moissanite-6H (silicon carbide), initial structure: P63mc, variant 1 by PBEsol (remark: doubtful: the k-mesh, or the interpolation on it, may be too coarse) → direction-averaged lattice contribution to the thermal conductivity at 300 K 362.9 W/mK, c-axis phonon thermal conductivity κph at T = 300 K 265.4 W/mK, isotropic average of the lattice thermal conductivity tensor at 300 K in the absence of isotopic disorder 408.7 W/mK [measured: thermal conductivity 4.9 W/(cm K) (6H, 293 K, doping 1e17 cm-3), thermal conductivity 273 W/(m K) (6H, single crystal, along c, 300 K, semi-insulating)]
cubic boron nitride, (001) in-plane biaxial strain of -1.5% by PET-OMat-S+D3(BJ) (machine-learned potential) → direction-averaged lattice contribution to the thermal conductivity at 300 K 901.4 W/mK, phonon thermal conductivity κph in the plane normal to c at 300 K 885.1 W/mK, c-axis phonon thermal conductivity κph at T = 300 K 933.9 W/mK, isotropic average of the lattice thermal conductivity tensor at 300 K in the absence of isotopic disorder 1827 W/mK [measured: unstrained BN (cubic, F-43m): thermal conductivity 6 W/(cm K) (polycrystal), thermal conductivity 740 W/(m K) (296 K), thermal conductivity 760 W/(m K) (300 K)]
NiSi3P4 (I-42m, #121), (001) in-plane biaxial strain of +1% by PET-MAD-S 1.6+D3(BJ) (machine-learned potential) → direction-averaged lattice contribution to the thermal conductivity at 300 K 27.23 W/mK, phonon thermal conductivity κph in the plane normal to c at 300 K 28.50 W/mK, c-axis phonon thermal conductivity κph at T = 300 K 24.70 W/mK, isotropic average of the lattice thermal conductivity tensor at 300 K in the absence of isotopic disorder 27.99 W/mK [measured: unstrained NiSi3P4 (I-42m): thermal conductivity 10 W/(m K) (polycrystal, 300 K, PPMS thermal transport option)]
AlBNAs (R3m, #160), under an applied pressure of 2 GPa by PET-OMat-S (machine-learned potential) → direction-averaged lattice contribution to the thermal conductivity at 300 K 126.4 W/mK, phonon thermal conductivity κph in the plane normal to c at 300 K 146.7 W/mK, c-axis phonon thermal conductivity κph at T = 300 K 85.94 W/mK, isotropic average of the lattice thermal conductivity tensor at 300 K in the absence of isotopic disorder 127.7 W/mK
Be8Se5S3 (I-4m2) by PET-MAD-S 1.6+D3(BJ) (machine-learned potential) → direction-averaged lattice contribution to the thermal conductivity at 300 K 61.08 W/mK, phonon thermal conductivity κph in the plane normal to c at 300 K 61.68 W/mK, c-axis phonon thermal conductivity κph at T = 300 K 59.88 W/mK, isotropic average of the lattice thermal conductivity tensor at 300 K in the absence of isotopic disorder 79.60 W/mK
calcium cyanamide (CaCN2) (R-3m, #166), +1.5% [0001] uniaxial strain by PET-OMat-S (machine-learned potential) → direction-averaged lattice contribution to the thermal conductivity at 300 K 13.14 W/mK, phonon thermal conductivity κph in the plane normal to c at 300 K 12.88 W/mK, c-axis phonon thermal conductivity κph at T = 300 K 13.65 W/mK, isotropic average of the lattice thermal conductivity tensor at 300 K in the absence of isotopic disorder 13.34 W/mK
zinc-blende aluminum arsenide, -2% [111] uniaxial strain by PET-OMat-S (machine-learned potential) → direction-averaged lattice contribution to the thermal conductivity at 300 K 73.24 W/mK, phonon thermal conductivity κph in the plane normal to c at 300 K 73.54 W/mK, c-axis phonon thermal conductivity κph at T = 300 K 72.64 W/mK, isotropic average of the lattice thermal conductivity tensor at 300 K in the absence of isotopic disorder 73.24 W/mK [measured: unstrained AlAs (F-43m): thermal conductivity 0.8 W/(cm K) (300 K), thermal conductivity 0.91 W/(cm K); unstrained AlAs (zincblende, F-43m): thermal conductivity 91 W/(m K) (298 K)]
B2AsSb (P-4m2), -2.25% biaxial strain in the (001) plane by PET-OMAD-S+D3(BJ) (machine-learned potential) → direction-averaged lattice contribution to the thermal conductivity at 300 K 182.9 W/mK, phonon thermal conductivity κph in the plane normal to c at 300 K 202.7 W/mK, c-axis phonon thermal conductivity κph at T = 300 K 143.3 W/mK, isotropic average of the lattice thermal conductivity tensor at 300 K in the absence of isotopic disorder 204.0 W/mK
rhombohedral BaTiO3 (R3m), at 2.5 GPa by PET-OMAD-S (machine-learned potential) → direction-averaged lattice contribution to the thermal conductivity at 300 K 6.907 W/mK, phonon thermal conductivity κph in the plane normal to c at 300 K 6.832 W/mK, c-axis phonon thermal conductivity κph at T = 300 K 7.057 W/mK, isotropic average of the lattice thermal conductivity tensor at 300 K in the absence of isotopic disorder 6.936 W/mK [measured: BaTiO3 (P4mm) at ambient pressure: thermal conductivity 6 W/(m K) (300 K), thermal conductivity 5 W/(m K) (single crystal, in the basal plane, 300 K, steady state), thermal conductivity 2.6 W/(m K) (single crystal, along c, 295 K, frequency-domain thermoreflectance)]
wurtzite magnesium telluride by PET-OMAD-S (machine-learned potential) → direction-averaged lattice contribution to the thermal conductivity at 300 K 8.482 W/mK, phonon thermal conductivity κph in the plane normal to c at 300 K 8.026 W/mK, c-axis phonon thermal conductivity κph at T = 300 K 9.393 W/mK, isotropic average of the lattice thermal conductivity tensor at 300 K in the absence of isotopic disorder 8.756 W/mK
antifluorite rubidium sulfide, under an applied pressure of 6 GPa by PET-MAD-S 1.6+D3(BJ) (machine-learned potential) → direction-averaged lattice contribution to the thermal conductivity at 300 K 3.830 W/mK, isotropic average of the lattice thermal conductivity tensor at 300 K in the absence of isotopic disorder 3.865 W/mK
Bi2LuO4Cl (P4/mmm, #123) by PET-OMat-S+D3(BJ) (machine-learned potential) → direction-averaged lattice contribution to the thermal conductivity at 300 K 6.386 W/mK, phonon thermal conductivity κph in the plane normal to c at 300 K 8.929 W/mK, c-axis phonon thermal conductivity κph at T = 300 K 1.300 W/mK, isotropic average of the lattice thermal conductivity tensor at 300 K in the absence of isotopic disorder 6.424 W/mK
InSc2N3 (P3m1) by PET-OMat-S (machine-learned potential) → direction-averaged lattice contribution to the thermal conductivity at 300 K 47.21 W/mK, phonon thermal conductivity κph in the plane normal to c at 300 K 58.61 W/mK, c-axis phonon thermal conductivity κph at T = 300 K 24.42 W/mK, isotropic average of the lattice thermal conductivity tensor at 300 K in the absence of isotopic disorder 47.35 W/mK
sphalerite-type cadmium telluride, (001) in-plane biaxial strain of +1% by PET-OMAD-S+D3(BJ) (machine-learned potential) → direction-averaged lattice contribution to the thermal conductivity at 300 K 6.015 W/mK, phonon thermal conductivity κph in the plane normal to c at 300 K 6.036 W/mK, c-axis phonon thermal conductivity κph at T = 300 K 5.973 W/mK, isotropic average of the lattice thermal conductivity tensor at 300 K in the absence of isotopic disorder 6.173 W/mK [measured: unstrained CdTe (F-43m): thermal conductivity 0.06 W/(cm K), or 6 W/(m K) (298 K, approximate value), thermal conductivity 6.28 W/(m K); unstrained CdTe (cubic, F-43m): thermal conductivity 6.3 W/(m K) (300 K)]
magnesium orthogermanate (Mg2GeO4) (Fd-3m, #227), (001) in-plane biaxial strain of +1.5% by PET-MAD-S 1.6 (machine-learned potential) → direction-averaged lattice contribution to the thermal conductivity at 300 K 26.36 W/mK, phonon thermal conductivity κph in the plane normal to c at 300 K 26.05 W/mK, c-axis phonon thermal conductivity κph at T = 300 K 26.99 W/mK, isotropic average of the lattice thermal conductivity tensor at 300 K in the absence of isotopic disorder 27.35 W/mK
antifluorite lithium selenide by PET-MAD-S 1.6 (machine-learned potential) → direction-averaged lattice contribution to the thermal conductivity at 300 K 11.35 W/mK, isotropic average of the lattice thermal conductivity tensor at 300 K in the absence of isotopic disorder 12.38 W/mK